Task: estimate the r2SCAN+D4 result for diyttrium carbide electride.
Answer: atomic volume 23.0 Å3/atom
Experimentally, it has a volume of 22.71 Å³/atom (diffraction).

Task: estimate the r2SCAN+rVV10 and r2SCAN result for Sr₄GeSe₅ (I4).
Answer: dominant Raman mode frequency 190 cm^-1, percent area of the most intense Raman band 54, Raman efficiency dS/dΩ of the most intense line 1100 ×10⁻⁹ per cm per sr, sum of the scattering efficiencies of all Raman lines 2100 ×10⁻⁹ per cm per sr and isotropic average of the electronic dielectric tensor 5.78